Computed values

Task: estimate the PBEsol+DMFT at 600 K with a fixed double counting, paramagnetic result for monoclinic NiCoS4 (No. 14) (double counting: fixed, kelvin: 600).
Answer: band gap of the paramagnetic state from DMFT 0.0 eV, correlation-induced mass enhancement calculated with DMFT 2.2, DMFT Sommerfeld coefficient C_el/T per formula unit 25.9 mJ/(mol K²), largest long-time local moment (z component, paramagnetic DMFT) 0.7 μ_B and largest DMFT instantaneous on-site magnetic moment (z component) 1.50 μ_B

Q: What does DFT (r2SCAN) give for monoclinic GaAlO3 (No. 12)?
A: The formation energy is -2.67 eV/atom.

Task: estimate the DFT (r2SCAN) result for tetragonal CeFe2B2C (No. 139) (no spin).
Answer: shear modulus μ 61 GPa and elastic modulus (E) 166 GPa

Task: estimate the r2SCAN with independent particles and HSE06's gap, where absorption reaches 1 per μm result for tetragonal KGa3 (No. 119) (gap: HSE06, wavelength: 1550, thickness: 500) (remark: by direct transitions alone, 0.10 eV above the indirect gap).
Answer: threshold energy hν for an absorption coefficient of 1 per micron 0.68 eV

Q: What does DFT (PBEsol) give for a (0001)-oriented surface of α-rhodium(III) oxide (4.6 Å film)?
A: The nearest-neighbor distance averaged over all atoms is 1.917 Å, the height difference between the highest and lowest nuclei in the film is 3.301 Å and the min. internuclear distance is 1.894 Å.

Task: estimate the DFT (r2SCAN) result for hexagonal Sr3BP3 (No. 176).
Answer: magnetic moment per atom 0.00 Bohr magnetons per atom

Q: What does DD-r2SCANH give for tetragonal K3Mg2F7 (No. 139)?
A: The calculated E_g is 13.01 eV.

Q: What does DFT (r2SCAN) give for orthorhombic ScNiB (No. 62)?
A: The ρ is 5.28 g/cm³, the formation energy with respect to competing phases is 146 meV atom⁻¹, the cohesive energy E_c is 5.51 eV/atom and the DOS at the Fermi level is 0.54 per eV per atom.

Task: estimate the DFT-LDA result for cubic lanthanum chloride (No. 225).
Answer: volume 21.0 Å³/atom

Q: What does DFT (r2SCAN) give for trigonal Ni2Os(CN)6 (No. 162)?
A: The largest atom-resolved magnetic moment is 1.61 μ_B, the magnetization is 0.00 T and the FM stabilisation energy against the most favourable competing order is -11 meV per magnetic atom.

Task: estimate the DFT (r2SCAN) result for hexagonal Sn3NBr3 (No. 174).
Answer: clamped-ion permittivity ε_∞ computed with the r2SCAN functional 4.73

Task: estimate the r2SCAN+rVV10 result for rhombohedral Zr2ONCl2 (No. 160) (remark: the magnetic order is undecided).
Answer: magnetic moment per atom 0.00 Bohr magnetons per atom

Q: What does r2SCAN+rVV10 give for orthorhombic SrNi2Si (No. 59)?
A: The ρ is 5.34 g/cm³, the cohesive energy E_c is 4.64 eV/atom and the DOS at the Fermi level is 0.31 per eV per atom.

Task: estimate the GFN1-xTB (tight binding) result for zinc-blende Si0.5Ge0.5.
Answer: orientationally averaged effective hole mass (harmonic average) 0.207 mₑ

Q: What does DFT (PBEsol) give for NaAlSi (P4/nmm) (at 6 GPa)?
A: The volume is 18.3 Å³/atom.
As measured, NaAlSi (P4/nmm) at ambient pressure has a volume of 21.03 Å³/atom (diffraction).

Task: estimate the r2SCAN+U fit to orders, Monte Carlo result for tetragonal Tl2NiCoCl6 (No. 123) (transition: Néel).
Answer: Néel temperature T_N from a fit to the energies of magnetic orderings 261 K

Task: estimate the hybrid DFT (HSE06) result for trigonal Hg3AsTeBr (No. 143).
Answer: calculated E_g 2.45 eV

Q: What does r2SCAN+rVV10 give for tetragonal EuMnSbF (No. 129)?
A: The magnetic moment per atom is 0.00 Bohr magnetons per atom.

Q: What does an independent-particle absorption spectrum (r2SCAN+rVV10, shifted to HSE06's gap) give for orthorhombic CdInCl3 (No. 62)?
A: The optical birefringence at 589 nm is 0.088, the n at 589 nm is 2.20 and the calculated absorption onset relative to the band gap is 0.16 eV.

Q: What does PBE+D3(BJ) give for a (11-20)-oriented surface of rhombohedral ordered CdS0.6Se0.4 (No. 160) (6.4 Å film)?
A: The valence band maximum below the vacuum level is 5.68 eV.

Task: estimate the DFT (PBEsol) result for cubic HfAu2In (No. 225).
Answer: bulk modulus K 149 GPa

Task: estimate the DFT (PBE) result for rhombohedral ordered AlP0.5As0.5 (No. 166).
Answer: volume 17.7 Å³/atom

Q: What does DFT (PBEsol) give for NiAs-type SnCu?
A: The formation energy is -0.07 eV/atom.

Task: estimate the PBEsol+DMFT at 600 K result for orthorhombic Sr4MnO5 (No. 47) (double counting: following, kelvin: 600).
Answer: DMFT magnetic-ion character of the band-edge states (lesser of the two edge values, 0 if there is no gap or a broad band defines it) 0.0 %

Q: What does r2SCAN+rVV10 give for monoclinic LiCoN (No. 14)?
A: The magnetic moment per atom is 0.00 Bohr magnetons per atom.

Task: estimate the r2SCAN+rVV10 result for rhombohedral BiSbTe3 (No. 160).
Answer: ρ 6.98 g/cm³, formation energy with respect to competing phases 2 meV atom⁻¹ and cohesive energy E_c 2.77 eV/atom

Q: What does r2SCAN, from the optical spectrum give for LuRh2 Laves phase?
A: The ħω_p (Drude) is 3.84 eV.

Task: estimate the r2SCAN+D3(BJ) result for a sheet of trigonal GeSSe (No. 156) (3 layers).
Answer: cleaving energy 0.34 J/m^2

Q: What does DFT-LDA give for half-Heusler ScNiSb (-2.4% uniaxial strain along [001])?
A: The strain energy per atom is 6.907 meV atom⁻¹ and the stress along the uniaxial loading direction (positive for tension) is -5.313 GPa.

Task: estimate the DFT (r2SCAN) result for rhombohedral Li2OsNbO6 (No. 148).
Answer: formation energy -2.11 eV/atom

Q: What does DFT (PBE) give for Ce2MoTcSi2 (P-4m2)?
A: The magnetic moment per atom is 0.06 Bohr magnetons per atom.

Q: What does DFT (PBEsol) give for cubic MgIrSn (No. 216)?
A: The calculated E_g is 0.00 eV.